Computed values

Task: estimate the HSE06+SOC result for electrons in HfCoAs (Pnma).
Answer: thermoelectric power at room temperature and a carrier density of 1e+18 cm⁻³ -39 μV/K, thermoelectric power at room temperature and a carrier density of 1e+19 cm⁻³ -41 μV/K, thermoelectric power at room temperature and a carrier density of 1e+20 cm⁻³ -52 μV/K and thermoelectric power at room temperature and a carrier density of 1e+21 cm⁻³ -23 μV/K

Task: estimate the r2SCAN result for Ca2Ni4GaP3 (P-4m2).
Answer: orbital-resolved DOS at E_F for Ca 3d (eV⁻¹ per Ca atom) 0.34, orbital-resolved DOS at E_F for Ni 3d (eV⁻¹ per Ni atom) 0.70, orbital-resolved DOS at E_F for Ga 4s (eV⁻¹ per Ga atom) 0.056, orbital-resolved DOS at E_F for Ga 4p (eV⁻¹ per Ga atom) 0.36 and orbital-resolved DOS at E_F for P 3p (eV⁻¹ per P atom) 0.43

Q: What does r2SCAN give for HfZrRh (P4/mmm)?
A: The enthalpy of formation is -0.6 eV per atom.

Q: What does r2SCAN give for Zr2AgZn (P4mm)?
A: The atomic volume is 19 A^3/atom.

Task: estimate the PBEsol result for ScFeGe (I4/mmm) (FM).
Answer: DOS within ~0.4 eV of E_F 0.620 states/eV per atom, spin polarisation of the electronic states near the Fermi level -15.07 % and largest single-site spin moment (m_max) 0.321 μB
In experiments on ScFeGe (P-62m), the ordered moment is 0.53 μB (for Fe, at 4 K, by neutron diffraction, on a single crystal).

Q: What does r2SCAN+rVV10 give for a film of cubic Co2FeGa(110) on orthorhombic molybdenum trioxide (100) (remark: this method failed a lab check: work of separation)?
A: The interface separation energy is 1.22 J m⁻².

Q: What does r2SCAN+U shifted to the HSE06 gap give for MnVF6 (P-1)?
A: The static refractive index n(0) is 1.75, the high-frequency dielectric constant is 3.08, the refractive index at 589 nm is 2.05, the long-wavelength refractive-index anisotropy is 0.077, the Δn(589 nm) is 0.281 and the photon energy at which the direct absorption coefficient reaches 1 μm⁻¹ is 2.28 eV.

Q: What does r2SCAN give for a substitutional niobium impurity at the tungsten site (Nb_W) in hexagonal WC (P-6m2) (sublattice concentration 1/18)?
A: The a-axis length is 2.919 angstrom, the c lattice constant is 2.840 angstrom, the ⟨d⟩ from the doped site to its 6 NNs is 2.237 angstrom and the volume change per atom is 0.564 %.

Q: What does r2SCAN give for the (001) surface of Bi2CdO4 (I4/mmm)?
A: The valence band maximum below the vacuum level is 3.7 eV.

Task: estimate the r2SCAN with HSE06 band edges result for a substitutional europium impurity at the calcium site (Eu_Ca) in CaSb10O10S6 (C2/c) (growth conditions giving the lowest defect formation energy) (remark: The perfect crystal gains by a distortion that a defect or a carrier set off in another calculation, so it is probably unstable at 0 K, and these numbers are for the undistorted form).
Answer: formation energy E_f of the defect with charge +1 for a Fermi level at the top of the valence band -1.29 eV, formation energy E_f of the defect with charge 0 for a Fermi level at the top of the valence band -0.02 eV and formation energy E_f of the defect with charge -1 for a Fermi level at the top of the valence band 2.11 eV

Task: estimate the r2SCAN+SOC result for LuTaC2 (R-3m).
Answer: DOS within ~0.2 eV of E_F 0.136 states/eV per atom

Task: estimate the r2SCAN result for ScZn8 (I4/mmm).
Answer: average net Bader charge per Sc atom 1.42 e and average net Bader charge per Zn atom -0.18 e

Q: What does r2SCAN+rVV10 give for F-43m GaP(110) on I4/mcm AgAuF4(110)?
A: The interface separation energy is 1.64 J m⁻², the shortest interfacial contact distance is 1.60 angstrom and the interfacial dipole energy is -1.05 eV.

Q: What does r2SCAN give for Cs2CaP2O6 (R-3m)?
A: The avg. Bader vol. (Cs) is 30.2 Å³, the avg. Bader vol. (Ca) is 12.4 Å³, the avg. Bader vol. (P) is 5.5 Å³ and the avg. Bader vol. (O) is 16.1 Å³.

Q: What does r2SCAN+rVV10 give for amorphous Si19C81 (at.%, mass density 2.140 g cm⁻³) (remark: a learned potential made the glass)?
A: The Cahill minimum lattice thermal conductivity at room temperature is 1.6 W/m-K, the Cahill-Pohl minimum thermal conductivity at high temperature is 2.4 W/m-K, the longitudinal sound velocity v_l is 10.2 km/s and the S-wave velocity is 6.03 km/s.

Q: What does r2SCAN+rVV10 give for amorphous 42.9Al2O3·31.4SiO2·25.7TiO2 (remark: a learned potential made the glass)?
A: The high-frequency dielectric constant ε_∞ is 3.03 and the static dielectric constant κ is 9.35.

Q: What does HSE06 give for CaReO4Cl (C2/m)?
A: The calculated E_g (direct) is 4.16 eV, the calculated E_gap with SO coupling is 4.14 eV and the calculated spin-orbit-corrected direct band-gap energy is 4.14 eV.

Task: estimate the HSE06 result for the (100) surface of Fr2PoCl4Br2 (I4/mmm) (7.7 Å thick film).
Answer: calculated minimum vertical band gap 4.258 eV

Task: estimate the r2SCAN result for Sc3Ni4Si4 (Immm).
Answer: SC transition temperature (mu star = 0.10) 0.00 K and SC transition temperature (mu star = 0.16) 0.00 K

Q: What does r2SCAN+rVV10 give for TlSbO3 (P-31c)?
A: The conduction-band effective mass is 1.70 mₑ.

Task: estimate the HLE17 result for Cs2SnP2Se6 (P21/c) (using the r2SCAN-rVV10 relaxed structure).
Answer: calculated VBM–CBM gap 2.1 eV
In experiments on it, the band gap is 2.06 eV (monoclinic).

Q: What does r2SCAN+U give for Ba3CoScO6 (R-3c)?
A: The root-mean-square displacement of Ba along one axis at 0 K is 0.035 angstrom, the root-mean-square displacement of Co along one axis at 0 K is 0.035 angstrom, the root-mean-square displacement of Sc along one axis at 0 K is 0.039 angstrom and the root-mean-square displacement of O along one axis at 0 K is 0.057 angstrom.

Q: What does r2SCAN give for Sr2MgIr4Ge3 (P-4m2)?
A: The ε′(633 nm) is 2.3 and the ε_2 at 633 nm is 18.

Task: estimate the HSE06 result for Mg on Y's site in Y3CuGeSe7 (P63) (remark: further charges may be stable).
Answer: acceptor level (0/1-) above E_v 0.32 eV and acceptor level (0/1-) below E_c 1.74 eV